Simulation summary

| compound | space group | system | method | remark | result | experiment |
|---|---|---|---|---|---|---|
| Ag2HgSiS4 | I-42m | S on Si's site | r2SCAN with HSE06 band edges | - | unpaired electron count at charge +2 0.00; unpaired electron count at charge +1 1; unpaired electron count at charge 0 0.00; unpaired electron count at charge -1 1; unpaired electron count at charge -2 0.00 | - |
| Ba3 Mo2 N2 O6 | R-3m | - | DFT (r2SCAN) | has imaginary modes | maximum imaginary frequency in the phonon spectrum (given as negative) -32 cm⁻¹; maximum phonon frequency 1051 cm⁻¹; frequency of the uppermost LO branch as q → 0 1051 cm⁻¹ | - |
| Rb3Dy2HoO6 | C2/m | - | DFT (r2SCAN) | - | Rb 4p electron count per atom (filled states) 5.9; occupied Rb 4p band center relative to the valence band maximum -9.99 eV; Dy 5d electron count per atom (filled states) 1.3; occupied Dy 5d band center relative to the valence band maximum -1.62 eV; Ho 5d electron count per atom (filled states) 1.3; occupied Ho 5d band center relative to the valence band maximum -1.61 eV | - |
| Nb1 Te4 Zr4 | I4/m | - | DFT (r2SCAN) | - | reflectance (λ = 450 nm) 38 %; reflectance (λ = 550 nm) 44 %; reflectance (λ = 633 nm) 51 %; reflectance (λ = 650 nm) 52 % | - |
| Y3Si | R-3m | - | revTPSS | - | calculated band gap 0.00 eV | - |
| MgTaGe | - | (001) film, about 14 Å thick (on the ordered crystal's own axes) | SOGGA | - | work function Φ 3.94 eV | - |
| Ba2Cu2HfSe5 | C2/m | - | r2SCAN+rVV10 | - | hull distance 0.0 meV atom⁻¹; cohesive energy Ec 4.80 eV atom⁻¹; crystallographic density Dx 6.58 g/cm3; E_form (SOC) -1.506 eV atom⁻¹ | - |
| K4NiSb2S8 | P-1 | - | hybrid DFT (HSE06) | - | calculated band gap 2.81 eV | - |
| Cl9 Cs3 Li2 Pu1 | P-3m1 | - | r2SCAN+rVV10 shifted to the HSE06 gap | - | ordinary-ray index of refraction at a wavelength of 589 nm 1.81; refractive index along the c axis at 589 nm 1.85 | - |
| As1 Gd2 O2 Sb1 Zn2 | P4mm | - | DFT (r2SCAN) | - | me* 0.29 m_e | - |
| high-temperature germanium diselenide | - | (011) slab, terminated by 2 Se over Se, Se, Ge and 2 Ge, from the bulk band edges | hybrid DFT (HSE06) | - | surface electron affinity (EA) 3.87 eV | - |
| Ge1 I1 La1 | P-3m1 | - | r2SCAN+rVV10 | - | optical absorption per unit volume of a small spherical particle in water between 400 and 700 nm 22 μm²/μm³; optical absorption per unit volume of a small spherical particle in water between 700 and 1350 nm 7.5 μm²/μm³ | - |
| MoSe0.5S1.5 | P63/mmc | random alloy | hybrid DFT (HSE06) | - | calculated band gap 1.47 eV | MoSe0.5S1.5 (alloy, P63/mmc): optical gap 1.79 eV (1 layer, photoluminescence) |
| barium perchlorate (Ba(ClO4)2) | Fddd | - | DFT (r2SCAN) | - | average volume per atom 13.9 Å^3/atom | volume 13.84 Å³/atom (298 K, diffraction) |
| Nb1 Pd2 | I4/mmm | - | DFT (r2SCAN) | - | C11 238 GPa; C12 226 GPa; C13 149 GPa; C33 358 GPa; C44 76.6 GPa; C66 127 GPa | - |
| ordered Mg2.5Zn0.5N2 | Pmmn | F_i defect | the study of a defect (r2SCAN, against HSE06's band edges, with one trapped carrier's self-interaction removed) | - | E_form (mid-gap Fermi level, growth conditions favoring the defect) 2.44 eV; interstitial formation energy at mid-gap (elemental reference) -2.74 eV | - |